Simulation summary

SnBeGe2P4 in I-4; r2SCAN; softest optical mode frequency at q = 0 (negative if unstable) 78.76 cm^-1
Sr2TeF2 in I4/mmm, Te on F's site; r2SCAN with HSE06 band edges; luminescence band width at room temperature for capture of an electron by the defect with charge 0 0.48 eV
SrC18 in P-62m; r2SCAN+rVV10; shear elastic modulus 102 GPa; E-modulus 249 GPa; negative ratio of transverse to axial strain 0.22; mass density 2.74 g cm⁻³; incompressibility K 52.7 GPa; universal elastic anisotropy index 167
bismuth tungsten oxide in C2/m, (010) facet, terminated by Bi2WO6 over Bi2WO6; r2SCAN; change in distance of the outermost W atoms from the slab midplane on relaxation -0.15 Å
potassium scandium niobium chloride KScNb6Cl18 in R3; r2SCAN; abs(CQ) for Sc 1.21 MHz; highest Sc NQR frequency 0.260 MHz
cesium thallium chromium chloride CsTlCrCl6 in P312; r2SCAN+U+rVV10 shifted to the HSE06 gap; static refractive index n(0) 1.86; high-frequency dielectric constant 3.45; real part of the complex refractive index at 589 nm 1.97; long-wavelength Δn 0.113; birefringence at 589 nm 0.171; E_onset (direct absorption, α = 1/μm) 2.81 eV
Lu3BiO6 in Ia-3, (111) surface; r2SCAN; valence band maximum below the vacuum level 4.89 eV
NiCu2YSr2O7 in Ima2; r2SCAN+U; shear elastic modulus 62.1 GPa; E-modulus 161 GPa; negative ratio of transverse to axial strain 0.29; mass density 5.61 g cm⁻³; incompressibility K 128 GPa; universal elastic anisotropy index 0.24
zirconium tin oxide ZrSnO4 in Pca21, wavelength: 193, thickness: 1200, diameter: 40, bias: 3, gap: HSE06, bands: semilocal; AMSET (on r2SCAN's bands); electron mobility (μe) in the PD 76.8 cm² V⁻¹ s⁻¹; mobility μp of holes in the photodiode material 4.9 cm² V⁻¹ s⁻¹
terbium ruthenium boride TbRu2B2 in I4/mmm; HSE06; softest optical mode frequency at q = 0 (negative if unstable) 91.47 cm^-1
yttrium cobalt boride YCoB4 in I4/mmm; r2SCAN; shear elastic modulus 160 GPa; E-modulus 379 GPa; negative ratio of transverse to axial strain 0.19; mass density 5.32 g cm⁻³; incompressibility K 203 GPa; universal elastic anisotropy index 0.14
platinum iridium germanide Pt2IrGe in Fmmm; HSE06; formation enthalpy -0.32 eV atom⁻¹
AlCuSeTe in Cc; PBEsol (remark: doubtful); εs 11.2
hexagonal lanthanum sesquioxide in P-3m1, complex formed by Sr at the La position and the La vacancy; r2SCAN (remark: Sr_La–v_La(+1) can rearrange into a lower defect; the host may rearrange around Sr_La–v_La(+1); a lower state of Sr_La–v_La(+1) may be missing; the host may rearrange around Sr_La–v_La(0)); transition level ε(+1/0) measured from the VBM 0.33 eV
InGa2Te3 in C2/m, Se on Te's site, site 4i at 0.47 0 0.68, in the growth that favours it most; r2SCAN+rVV10 with HSE06 band edges; energy of formation for net charge 0 with the electron chemical potential at the VBM 0.11 eV; energy of formation for net charge -1 with the electron chemical potential at the VBM 2.01 eV
calcium metagermanate in P-1, O vacancy, 2i site at (0.36, 0.88, 0.62), under the growth conditions most favorable for the defect; r2SCAN with HSE06 band edges (remark: further charges may be stable); energy of formation for net charge +2 with the electron chemical potential at the VBM -3.82 eV; energy of formation for net charge 0 with the electron chemical potential at the VBM 0.56 eV
Mg2CuGa in Cmcm; r2SCAN; product of resistivity and electron mean free path along the least favourable axis 34.1 ×10⁻¹⁶ Ω m²
tristrontium magnesium disilicate in C2/c; r2SCAN+rVV10, with faces that a learned potential relaxed and DFT didn't; E_f (5 nm NP, from slabs relaxed by MLIP, not DFT) -3.195 eV atom⁻¹
argentic oxide in I41/a, electrons as charge carriers; r2SCAN + SOC (remark: The undoped crystal's own electrons and holes change the coefficient by 10 μV/K or more up to 10¹⁹ per cm³ at 300 K, up to 10²⁰ at 600 K and up to 10²¹ at 900 K, and the second set's often at heavier doping and lower temperature too. Those values hang on the gap, and on giving electrons and holes the same relaxation time. r2SCAN usually makes a gap too narrow. HSE06 gives these bands a gap of 0.89 eV); maximum PF/τ at room temperature 25 ×10¹⁰ W/(m K² s); maximum PF/τ at 600 K 41 ×10¹⁰ W/(m K² s); maximum PF/τ at 900 K 42 ×10¹⁰ W/(m K² s)
samarium thulium indium selenide Sm2TmIn3Se6 in C2/m; r2SCAN+rVV10; formation enthalpy -1.49 eV atom⁻¹
cesium americium fluoride Cs2AmF8 in I4/mmm; r2SCAN; n-type DOS effective mass 7.3 m0; Nc at room temperature 4.9e+20 per cm³; gap to the next-higher conduction band in the same spin channel 0.00 eV; E_CBM(opposite spin) − E_CBM 1.45 eV; density-of-states mass md* for holes 21 m0; hole effective density of states (Nv) at room temperature 2.4e+21 per cm³
intermetallic SrGaAl in P-6m2; r2SCAN; N(EF) 0.43 per eV per atom
Sr4ZnCdO6 in C2/m; r2SCAN; theoretical band gap 1.25 eV
Cs2RbI3 in P-3m1; r2SCAN+rVV10; theoretical smallest same-k valence-to-conduction gap with SOC 4.11 eV
intermetallic Y3Ni2Ag in P4/mmm; PBEsol; incompressibility 86 GPa
Ga2B4As3Sb3 in P3m1, neutral antisite As on the B sublattice (site 2 of 4), 36-atom simulation cell; HSE06 (remark: doubtful); total spin magnetic moment of the cell 0.000 μ_B
FeRhPtCu in F-43m; r2SCAN; fractional change in magnetic moment per fractional change in volume 0.28; incompressibility K 219 GPa
intermetallic SrAgGa3 in I4mm; r2SCAN; mean Bader charge on strontium atoms 1.39 e; mean Bader charge on silver atoms -0.73 e; mean Bader charge on gallium atoms -0.22 e
Zn2NI in Pnma; the Wannier-Mott model (on r2SCAN's masses and permittivity) (remark: by the Wannier-Mott model); theoretical binding energy of the exciton associated with the optical gap 0.06 eV
intermetallic YAu2 in I4/mmm; HSEsol; formation enthalpy -0.90 eV atom⁻¹; vs expt.: formation enthalpy = -253.8 kJ/mol, or -0.8768 eV/atom (high-temperature direct synthesis calorimetry)
strontium lead iodide SrPbI4 in P2/m; r2SCAN+rVV10 shifted to the HSE06 gap; static refractive index n(0) 2.16; high-frequency dielectric constant 4.67; real part of the complex refractive index at 589 nm 2.28; long-wavelength Δn 0.048; birefringence at 589 nm 0.062; V-number 13
silicon substituting for gallium at the Pt(001)/GaN(0001) interface, 0.71·10¹⁴ at./cm²; r2SCAN (remark: a nearly equal site gives another shift; the reference site may not be converged; an idealized interface; this method failed its lab check on Si and Ge); dopant energy at the interface relative to that in bulk GaN -1.05 eV